Simulation summary

DFT-HSE06 run on AgF4Li [#15] finished: theoretical band gap = 3.76 eV
revPBE run on Ca4STe3 [#221] (remark: doubtful: it includes the strain energy of another functional's geometry) finished: energy of mixing from CaS and CaTe in the Fm-3m structure = 74.41 meV/atom
DFT-r2SCAN run on zincblende AsGa, +2.4% uniaxial strain along [110] finished: energy relative to the unstrained cell = 4.651 meV/atom, uniaxial stress, positive in tension = 2.682 GPa
PET-MAD, anharmonic (SCPH), at 300 K (on a structure that the potential relaxed and DFT didn't) run on BaCu2O2 [#21], temperature: 300 finished: volume at 300 K by SCPH in a learned potential = 19.53 Å³ per atom [observed: BaCu2O2 (I41/amd): volume 16.48 Å³/atom (diffraction)]
DD-r2SCANH with spin-orbit coupling run on LiORb [#62] finished: excess of the least direct gap over the band gap by DD-r2SCANH = 0.06 eV
DFT (LDA) run on C2SiTa [#115] finished: resistivity times mean free path, ρλ (in the basal plane) = 9.476 10⁻¹⁶ Ω m², resistivity times mean free path, ρλ (along c) = 15.01 10⁻¹⁶ Ω m²
MS2 run on alpha-GaLiO2 finished: theoretical band gap = 4.16 eV [observed: GaLiO2 (Pna21): band gap 5.2 eV]
DFT-r2SCAN run on AlNaS2 [#166] finished: theoretical least direct gap = 3.63 eV
DFT-r2SCAN run on FLaSe [#194] finished: density = 6.18 g/cm³, energy above competing phases = -19 meV/atom, cohesive energy = 5.79 eV/atom
r2SCAN+rVV10 run on O6ReTa [#12] finished: bulk modulus = 42 GPa
DFT-PBEsol run on C2CaLiN [#8] finished: density = 2.31 g/cm³
DFT-PBEsol run on BIn2OV4 [#164] finished: density of states at the Fermi level = 0.722 states/eV per atom
DFT-r2SCAN run on N4U2V [#139] finished: volume = 12.3 Å³/atom
r2SCAN+rVV10 run on Cs2BrCl [R-3m] finished: density = 3.58 g/cm³, energy above competing phases = 42 meV/atom, cohesive energy = 3.25 eV/atom
r2SCAN+rVV10 run on Br6Hg2Ta [#2] finished: density = 6.55 g/cm³, energy above competing phases = 5 meV/atom, cohesive energy = 2.88 eV/atom
DFT-PBEsol run on CsCl-type GaIr finished: shear modulus (Hill average) = 51.48 GPa, Young's modulus (Hill average) = 144.3 GPa, elastic constant C11 = 285.6 GPa, elastic constant C12 = 225.9 GPa, elastic constant C44 = 74.17 GPa, Poisson's ratio (Hill average) = 0.402